When TaMoRhPt (space group Pmmm) is calculated with PBEsol+DMFT, the γel is 5.648 mJ/(mol K²).
Measurements on KTaO3 (Pm-3m) find a linear thermal expansion coefficient of 6.8 10⁻⁶/K (single crystal), a Grüneisen parameter of 1.4 (cubic perovskite, 298 K) and a heat capacity of 100 J/(mol K) (powder, 303.15 K, differential scanning calorimetry). We ran PBEsol on cubic perovskite potassium tantalate (KTaO3) (starting from the Pm-3m structure) and found that its orientation-averaged linear thermal expansion coefficient αL(300 K) is 6.655 ppm/°C, its Grüneisen constant γ at 300 K is 1.544, its CP(T = 300 K) is 101.90 J/(mol K) and its S_298.15 is 109.55 J/(mol K).